Simulation summary

Formula; Symmetry; Case; experimental value; Theory; Result
Lu2B3C; Imm2; -; -; PET-OMAD-S (machine-learned potential); "shear modulus (Hill average) 259.3 GPa; Young's modulus (Hill average) 486.4 GPa; Poisson's ratio (Hill average) -0.062; longitudinal speed of sound in a polycrystal 6.793 km/s; transverse speed of sound in a polycrystal 4.942 km/s; elastic Debye temperature 730.5 K"
KCo2F6; C2/m; -; -; r²SCAN+U shifted to the HSE06 gap; "computed onset above band gap 0.00 eV; onset of direct absorption at 10 per μm 0.56 eV; direct absorption at 589 nm 0.12 per μm"
Mg2Hg2Se3Te; R3m; -1% biaxial strain parallel to (11-20); -; r2SCAN; lowest optical phonon at the zone centre (negative if imaginary) 17.91 cm⁻¹
TaNb2Mo2; Cmcm; -; -; r2SCAN; "interband ε2 (3 eV) 20; interband ε2 (5 eV) 21"
Ag2In2SnS6; C2/m; -; -; r2SCAN; "mean Bader charge (Ag) 0.51 e; mean Bader charge (In) 1.42 e; mean Bader charge (Sn) 1.67 e; mean Bader charge (S) -0.92 e"
AuCr2Te4; Fd-3m; -; -; r²SCAN+rVV10; "plasma frequency 2.78 eV; rms Fermi velocity 4.74 ×10⁵ m/s; resistivity times mean free path 32.9 ×10⁻¹⁶ Ω m²; spin polarisation of current 1 %"
BaCdAsI; R-3m; -; -; r²SCAN with spin–orbit coupling; r2SCAN gap with the coupling 0.78 eV
K3NbSe4; Pnma; interstitial H, in the growth that favours it most; -; r²SCAN+rVV10 with HSE06 band edges; "formation energy with Fermi level at valence band top (charge +1) 0.45 eV; formation energy with Fermi level at valence band top (charge 0) 2.18 eV; formation energy with Fermi level at valence band top (charge -1) 3.61 eV"
K2BiRuO6; Fm-3m; -; -; PBEsol+DMFT; computed band gap 0.0 eV
La2Ta2O5Se2; I4/mmm; -; -; r2SCAN; "states at the Fermi level per eV per atom of its element (La 5d) 0.20; states at the Fermi level per eV per atom of its element (La 4f) 0.16; states at the Fermi level per eV per atom of its element (Ta 5d) 0.99; states at the Fermi level per eV per atom of its element (O 2p) 0.051; states at the Fermi level per eV per atom of its element (Se 4p) 0.034"
Zr4IrAu; P4/mmm; -; -; r2SCAN; "plasma frequency 3.62 eV; rms Fermi velocity 4.05 ×10⁵ m/s; resistivity times mean free path 16.9 ×10⁻¹⁶ Ω m²; lowest plasma frequency 2.47 eV; highest plasma frequency 4.08 eV; resistivity times mean free path along best axis 13.4 ×10⁻¹⁶ Ω m²"
CaNi2PaO6; P21; -; -; r²SCAN+U; "nearest neighbours (Ni–O) 1.85 Å; nearest neighbours (Pa–O) 2.10 Å; nearest neighbours (Ca–O) 2.21 Å"
AlRuF6; R-3; -; -; r2SCAN; Curie Weiss temperature -0.17 K
(10-11) Ag3VSe3S surface; R3m; terminated by half a layer of Ag, with 2 Se beneath, from the bulk band edges; -; r²SCAN+rVV10; surface ionization energy 4.5 eV
LaB6(111)/Ti(0001) interface; -; -; -; r²SCAN+rVV10; "work of separation 4.08 J/m²; shortest distance across 2.40 Å; contact potential -0.784 eV"
PuP2S6; P42/m; -; -; r²SCAN+rVV10; largest spin moment within a sphere 4.12 μB
Ga3Al3TeSe2S3; P31m; -; -; rVV10; "hole mass (harmonic mean over directions) 0.395 m_e; shear modulus (Hill average) 16.45 GPa; Young's modulus (Hill average) 41.89 GPa; highest zone-centre vibration of the computed cell 398.0 cm⁻¹; energy of mixing from GaAlTeS and GaAlSeS in the P3m1 structure -1.033 meV/atom; Poisson's ratio (Hill average) 0.274"
Li2SiF6; P321; -; -; r2SCAN; volume 10 Å³ per atom
chalcopyrite ZnSnP2; I-42d; -; -; r2SCAN; "elastic constant (C11) 112 GPa; elastic constant (C12) 54.0 GPa; elastic constant (C13) 54.1 GPa; elastic constant (C33) 114 GPa; elastic constant (C44) 57.1 GPa; elastic constant (C66) 56.8 GPa"
Hg2SnSiP4; I-4; -; -; r²SCANh; computed band gap 1.3 eV
MnAl; P4/mmm; at 15 GPa; -; HISS; computed band gap 0.0 eV
KCuC2; C2/m; -; -; r²SCAN+D4; static dielectric constant 6
Pb4Sn4Se2TeS5; Immm; -; -; HSE06; volume 27 Å³ per atom
K2O(111)/Si(111) interface; -; -; -; r²SCAN+rVV10; shortest distance across 3.34 Å
(11-1) Ca2Mg(CO3)3 surface; Cc; -; -; r2SCAN; surface energy 0.8 J/m²
PS3F; Pc; -; -; r²SCAN+rVV10 and r²SCAN; "largest longitudinal e 0.18 C/m²; size of hydrostatic d 8.6 pC/N; largest thickness coupling k2 3.6 %; largest shear thickness coupling k2 5.2 %; largest clamped film e31f 0.14 C/m²; largest harvesting figure 0.51 GPa"
YMg6Ni6; Immm; -; -; r2SCAN; "field gradient Vzz (Y) -0.82 ×10²¹ V/m²; field gradient's asymmetry (Y) 0.82"
ZrSn2; Fddd; -; -; PBEsol with spin–orbit coupling; phonon energy below which half of the resistivity at 77 K lies 13 meV
TaTi5Co2; P-4m2; -; -; EAM (force field); lowest optical phonon at the zone centre (negative if imaginary) 58.54 cm⁻¹
Ti3PtC; R-3c; -; -; r2SCAN; "mean Bader charge (Ti) 1.56 e; mean Bader charge (Pt) -2.51 e; mean Bader charge (C) -2.16 e"
Kr; P63/mmc; -; Kr (Fm-3m): band gap = 11.59 eV; rVV10; computed smallest direct gap 6.757 eV
CuH2C10O4F12; P-1; -; -; r²SCAN+rVV10; "bulk over shear modulus 2.26; longitudinal sound speed 2.94 km/s; transverse sound speed 1.55 km/s; mean sound speed 1.73 km/s; Debye temperature 231 K; minimum lattice thermal conductivity 0.67 W/(m K)"